Q: What conventional cell volume has been measured for PbVO3 (layered tetragonal perovskite, P4mm, Z = 1, powder, diffraction)?
A: 67.44 Å³.

Q: What conventional cell volume has been measured for LiCrP2O7 (P21, 22 atoms per cell, 296 K, diffraction)?
A: 250.3 Å³.

Q: What conventional cell volume has been measured for SmTiO3 (Pnma, Z = 4, 290 K, X-ray diffraction)?
A: 239.5 Å³.

Q: What conventional cell volume has been measured for TiCr2 (C15, Fd-3m, Z = 8)?
A: 333.1 Å³.